DFT results

Within DFT-PBE, a (001) slab of Hf2ZrCN2 in I4/mmm (20.8 Å film) is found to have an electron work function of 2.48 eV. A (100) slab of Ni2Cu5 in C2/m (4.1 Å film) was studied in DFT-PBE, where its electron work function equals 4.33 eV. A (0001) slab of Au6In3Pb in P-3m1 was studied in r2SCAN+rVV10, where its electron work function equals 3.82 eV. The (001) surface of FeB-type TiSi in Pnma (5.0 Å film) was studied in DFT-PBEsol, where its electron work function equals 4.36 eV. Within r2SCAN+rVV10, a (001) slab of Ti3Pt2Bi2 in I4/mmm is found to have an electron work function of 4.31 eV. Within DFT-r2SCAN, a nanosheet of Ti2Sn2SSe7 (on the lattice of Zr2Sn2SSe7) is found to have an electron work function of 6.06 eV. Within DFT-PBEsol, the (11-20) surface of Si2CGe in R3m (8.4 Å film) is found to have an electron work function of 4.43 eV. The (111) surface of Cu2As in P4/nmm was studied in DFT-PBE, where its electron work function equals 4.80 eV. The (211) surface of ThOs in Pm-3m was studied in DFT-PBE, where its electron work function equals 3.03 eV. Within DFT (LDA), a (001) slab of tetragonal rutile VO2 (4.1 Å film) is found to have an electron work function of 4.87 eV. As measured, VO2 (P21/c) has a work function of 4.81 eV. Within DFT-PBE, the (11-20) surface of NiAs-type PtSb in P63/mmc (8.5 Å film) is found to have an electron work function of 4.63 eV. A (010) slab of WNiB in Cmcm (no spin) was studied in DFT-r2SCAN, where its electron work function equals 4.98 eV. Within DFT-PBE, a (010) slab of Ti2SiGe in C2/m (5.5 Å film) is found to have an electron work function of 4.09 eV. Within DFT (LDA), a (100) slab of PtNiSi2 in Pmn21 (7.0 Å film) is found to have an electron work function of 5.09 eV. A sheet of 1T-TaS2 in P-3m1 (1 layer) was studied in PBE+D3(BJ), where its electron work function equals 5.00 eV. As measured, TaS2 (P-3m1) has a work function of 5.2 eV. A (101) slab of ZrCuGe in Pnma was studied in DFT-r2SCAN, where its electron work function equals 4.45 eV. A (101) slab of CaLa2PtGe2 in Pnma was studied in DFT-r2SCAN, where its electron work function equals 2.54 eV. A (11-20) slab of Sr2AgAuBi2 in P-6m2 (7.4 Å film) was studied in PBE+D3(BJ) (remark: doubtful), where its electron work function equals 3.89 eV. Within DFT-r2SCAN, a (131) slab of ScNiSi2 in Cmcm (no spin) is found to have an electron work function of 4.33 eV. Within optB86b-vdW, the (001) surface of Ru2GeSi in P21 (14.3 Å film) is found to have an electron work function of 4.73 eV. Within DFT-PBE, a film, in (010) orientation, of ZrNi (about 10 Å thick) is found to have an electron work function of 3.60 eV. Within DFT-r2SCAN, a (110) slab of ScNbOs2 in Fm-3m is found to have an electron work function of 4.37 eV. The (10-10) surface of L11 CoPt in R-3m (6.2 Å film) was studied in DFT-PBEsol, where its electron work function equals 5.43 eV. Within DFT (LDA), a nanosheet of PtCdSb3 in I4mm (2 layers) (remark: doubtful) is found to have an electron work function of 4.55 eV.